r2SCAN meta-GGA predicts that ordered Ta0.5Nb0.5Mo (space group #123) has an energy above hull of 2 meV/atom, a cohesive energy of 6.58 eV/atom, a states at Fermi level of 0.55 per eV per atom, an unenhanced Sommerfeld coefficient of 2.60 mJ/(mol K²), a density of 11.61 g/cm³ and a formation energy with spin-orbit coupling of -0.168 eV/atom. r2SCAN meta-GGA gives B2BaBe2O6 (space group #70) an isochoric heat capacity (50 K) of 26 J/(mol K), an isochoric heat capacity (100 K) of 62 J/(mol K), an isochoric heat capacity (200 K) of 116 J/(mol K), an isochoric heat capacity (298 K) of 157 J/(mol K), an isochoric heat capacity (600 K) of 224 J/(mol K) and an isochoric heat capacity (1000 K) of 253 J/(mol K). r2SCAN meta-GGA gives NiPt (space group #12) an energy above hull of 35 meV/atom, a cohesive energy of 5.26 eV/atom, a states at Fermi level of 0.97 per eV per atom, an unenhanced Sommerfeld coefficient of 4.58 mJ/(mol K²), a density of 16.04 g/cm³ and a formation energy with spin-orbit coupling of -0.090 eV/atom. When NiPt (P4/mmm) is measured, the formation enthalpy is -19 kJ/mol (298 K, calorimetry). When Pt0.5Ni0.5 (alloy, disordered fcc, Fm-3m) is measured, the Sommerfeld coefficient is 12.81 mJ/(mol K²) (polycrystal, disordered, low-temperature specific heat). r²SCAN, harmonic predicts that La2SnTe (space group #123) has a ratio of the lowest phonon gap's upper edge to its lower (1 if there is no gap) by r2SCAN of 1, a zero-point energy by r2SCAN of 18.7 meV per atom and a vibrational entropy at 298 K by r2SCAN of 178.4 J/(mol K). PBEsol+DMFT predicts that a Se4Ti3(110) slab (space group #12) (d_slab = 10.0 Å) has an electronic heat capacity coefficient γ of 19.838 mJ/(mol K²). r2SCAN meta-GGA gives Ta4Nb4Ru (space group I4/mmm) an energy above hull of 0.0 meV/atom, a cohesive energy of 7.26 eV/atom, a states at Fermi level of 1.00 per eV per atom, an unenhanced Sommerfeld coefficient of 21.24 mJ/(mol K²), a density of 12.7 g/cm³ and a formation energy with spin-orbit coupling of -0.170 eV/atom. r2SCAN meta-GGA gives CrIr5V2 (space group #55) an energy above hull of 19 meV/atom, a cohesive energy of 6.53 eV/atom, a states at Fermi level of 0.43 per eV per atom, an unenhanced Sommerfeld coefficient of 8.16 mJ/(mol K²), a density of 16.81 g/cm³ and a formation energy with spin-orbit coupling of -0.473 eV/atom. PBEsol+DMFT gives Al2CoFeIr2Zr2 (space group #115) an electronic heat capacity coefficient γ of 19.000 mJ/(mol K²). r2SCAN meta-GGA gives Hf4IrSi (space group P4/mcc) an energy above hull of 94 meV/atom, a cohesive energy of 6.91 eV/atom, a states at Fermi level of 1.09 per eV per atom, an unenhanced Sommerfeld coefficient of 15.48 mJ/(mol K²), a density of 13.46 g/cm³ and a formation energy with spin-orbit coupling of -0.718 eV/atom. PBEsol+DMFT gives AlCoRh (space group #216) an electronic heat capacity coefficient γ of 70.95 mJ/(mol K²). r2SCAN meta-GGA predicts that B3MnTi (space group #63) has an energy above hull of 26 meV/atom, a cohesive energy of 6.13 eV/atom, a states at Fermi level of 0.22 per eV per atom, an unenhanced Sommerfeld coefficient of 2.55 mJ/(mol K²) and a density of 5.28 g/cm³. PBEsol+DMFT predicts that Hf2Ti2Mn3Ir (space group Pmmm) (-0.8% biaxial strain in the (100) plane) has an electronic heat capacity coefficient γ of 23.744 mJ/(mol K²).